Computed values

| compound | symmetry | system | method | remark | result | measured |
|---|---|---|---|---|---|---|
| WSe<sub>2</sub> containing 10^19.4 Ta atoms/cm³, grown at 1000 °C and anion richness 0.1 (0 = anion-poor, 1 = anion-rich) | - | - | VASP (PBEsol with hybrid band edges) | - | log₁₀(p/cm⁻³) 18.40; acceptor energy level 0.158 eV; dopant chemical potential relative to saturation -0.801 eV | - |
| WC-type NbN | - | +2% equibiaxial strain in (11-20), other strain components zero | PBEsol | doubtful | electron-phonon coupling constant λ 0.093; electron mean free path at 300 K 23.22 nm | unstrained NbN (Fm-3m): electron–phonon coupling constant = 0.906 (by McMillan's formula) |
| monoclinic Br2 Cl2 I1 In1 | C2/m | - | rev-vdW-DF2 | - | crystallographic density D<sub>x</sub> 4.09 g/cm3; energy relative to the most stable decomposition products 71 meV atom⁻¹ | - |
| tetragonal Bi1 Mg1 Na1 | P4/nmm | - | r2SCAN+rVV10 | - | crystallographic density D<sub>x</sub> 4.99 g/cm3; cohesive energy 2.35 eV per atom | - |